Simulation summary

[GGA-PBEsol] Zr4Ir7Ge6 (space group Im-3m): calculated VBM–CBM gap = 0.00 eV
[LAK] trigonal Al2B6N5P3 (space group P3m1): calculated VBM–CBM gap = 0.75 eV
[r²SCAN] rhombohedral SrPd2CuGa4 (space group R-3m): calculated VBM–CBM gap = 0.00 eV
[HSE] monoclinic C10H16AgF6N4P (space group C2/c): calculated VBM–CBM gap = 3.52 eV
[GGA-PBEsol] rhombohedral NbMo2C2 (space group R-3m): calculated VBM–CBM gap = 0.00 eV
[r²SCAN] tetragonal ZnSnP2 (zinc tin diphosphide) (space group P-4m2): calculated VBM–CBM gap = 0.86 eV; vs lab value: ZnSnP2 (chalcopyrite, I-42d): band gap 1.66 eV (at Γ)
[HSE] orthorhombic KLi2P (space group Pmmn): calculated VBM–CBM gap = 1.75 eV
[HSE] SnTe0.111S1.889 (space group P-3m1), random solid solution: calculated VBM–CBM gap = 1.70 eV
[DD-RSH-CAM] monoclinic RbAgZnS2 (space group C2/c): calculated VBM–CBM gap = 2.85 eV; vs lab value: RbAgZnS2 (alloy, I4/mmm): band gap 2.05 eV (UV-vis diffuse reflectance)
[HISS] Mn3Si (space group Pm-3n): calculated VBM–CBM gap = 0.00 eV; vs lab value: Mn3Si (Fm-3m): band gap 0 eV (a metal, no gap)
[HSE] RuPdSi2 (space group Fm-3m): calculated VBM–CBM gap = 0.00 eV
[r²SCAN] Ca2PtAs2 (space group C2/m): calculated VBM–CBM gap = 0.00 eV